VASP (PBEsol) gives AlN incorporating 2% GaN and 10^15.5 magnesium atoms per cm³, grown at 1100 °C with anion share 1 under a hydrogen pressure of 10^0 bar and subsequently heat-treated at 1000 °C (remark: hydrogen from H2 or its compound with the anion, whichever gives it the lower chemical potential) an acceptor level of 0.252 eV.
DFT-PBEsol predicts that L11 silver antimony ditelluride (remark: doubtful) has a density of states within about 0.2 eV of the Fermi level of 0.255 states/eV per atom.
DFT-HSE06 predicts that rock-salt zinc monoxide(110) surface [#225] (10.7 Å film) has a surface electron affinity of 4.8 eV. As measured, ZnO (wurtzite, P63mc) has a surface electron affinity of 4.35 eV.
DFT-r2SCAN predicts that tetragonal ZnMgO2 [#123] (+2.4% biaxial strain in the (110) plane) has a volume of 10 Å³ per atom.
DFT-PBEsol predicts that trigonal In2O3 (diindium trioxide) [#164] has an energy of formation of -1.5 eV per atom. As measured, In2O3 (Ia-3) has a formation enthalpy of -930.9 kJ/mol (298 K).
HSEsol predicts that hexagonal NbNaS2 [#187] has a net moment of 0.0 μB per atom.
r2SCAN+rVV10 predicts that Cd2AsCl2 [C2/m] has a volume of 26 Å³ per atom. When Cd2AsCl2 (P21/c) is measured, the volume is 25.63 Å³/atom (diffraction).
SCAN predicts that trigonal HfSi5C6 [#156] has a hole mass (harmonic mean over directions) of 0.755 m_e.
r2SCAN+rVV10 gives Li6ZnSi3 [P-6m2] a net moment of 0.0 μB per atom.
r2SCAN+U predicts that monoclinic HfUBa2O6 [#12] has a volume of 16 Å³ per atom.
DFT-r2SCAN predicts that tetragonal CoThSi [#109] has a volume of 19 Å³ per atom.
DFT-r2SCAN predicts that ferroelectric lithium metatantalate [#161] has an electronic permittivity of 4.63, a lowest optical vibration at Γ of 145 cm⁻¹ and a highest vibration at Γ, with the longitudinal shift of 917 cm⁻¹. When it is measured, the electronic permittivity is 4.497 (single crystal, in the basal plane, 300 K, polarized infrared reflectivity).